DFT results

r2SCAN meta-GGA run on FeNi2Zn [I4/mmm] finished: formation energy per atom = -0.2 eV atom⁻¹
r2SCAN0 run on CsLiSO4 [P63] finished: formation energy per atom = -2.1 eV atom⁻¹
r2SCAN+U run on CoSnF8 [C2] finished: formation energy per atom = -2.1 eV atom⁻¹
r2SCAN+rVV10 run on IrO2F2 [P21/c] finished: formation energy per atom = -1.1 eV atom⁻¹
r2SCAN meta-GGA run on CsMnFeS3 [C2221] finished: formation energy per atom = -1.1 eV atom⁻¹
DFT (PBEsol) run on Hf3TiB8 [P6/mmm] finished: formation energy per atom = -1.1 eV atom⁻¹
r2SCAN meta-GGA run on K5Ni2O6 [C2] finished: formation energy per atom = -1.3 eV atom⁻¹
r2SCAN+rVV10 run on CsLuZnO3 [Cmcm] finished: formation energy per atom = -2.5 eV atom⁻¹
r2SCAN meta-GGA run on Na3BN2 [P42/mnm] finished: formation energy per atom = -0.6 eV atom⁻¹
r2SCAN meta-GGA run on RbBaLaWO6 [F-43m] finished: formation energy per atom = -2.9 eV atom⁻¹
r2SCAN+U run on Ra2TaMoO6 [Fm-3m] finished: formation energy per atom = -3.0 eV atom⁻¹
DFT-LDA run on SnGe7Se8 [Cm] (remark: doubtful: it includes the strain energy of another functional's geometry) finished: formation energy per atom = -0.2 eV atom⁻¹
MS2 run on TaSiC2 [P3m1] (remark: doubtful: it includes the strain energy of another functional's geometry) finished: formation energy per atom = 0.2 eV atom⁻¹
r2SCAN meta-GGA run on CaTa3ON5 [Cmcm] finished: formation energy per atom = -1.6 eV atom⁻¹
r2SCAN meta-GGA run on Mn4Rh3Au [I4/mmm] finished: formation energy per atom = -0.4 eV atom⁻¹
r2SCAN meta-GGA run on FeTiN2 [I41/amd] finished: formation energy per atom = -1.0 eV atom⁻¹
r2SCAN meta-GGA run on La4LuS4Cl [I4/m] finished: formation energy per atom = -2.2 eV atom⁻¹
r2SCAN meta-GGA run on L12 Pd3Au finished: formation energy per atom = -0.1 eV atom⁻¹
r2SCAN meta-GGA run on BaHf2O5 [Cmmm] finished: formation energy per atom = -3.6 eV atom⁻¹
DFT (PBE) run on SiPt [Pmma] finished: formation energy per atom = -0.2 eV atom⁻¹ [experiment: SiPt (Pnma): formation enthalpy = -120 kJ/mol (298.15 K)]
DFT (PBEsol) run on ThZnSi [P-6m2] finished: formation energy per atom = -0.6 eV atom⁻¹
r2SCAN+rVV10 run on rock-salt ThGe finished: formation energy per atom = -0.9 eV atom⁻¹
SevenNet-l3i5 (machine-learned potential) run on NaAgSe [P4/nmm], 1 + 1 superlattice finished: formation energy per atom = -0.5 eV atom⁻¹
DFT (PBE) run on Mg6Bi3Sb [Cm] finished: formation energy per atom = -0.3 eV atom⁻¹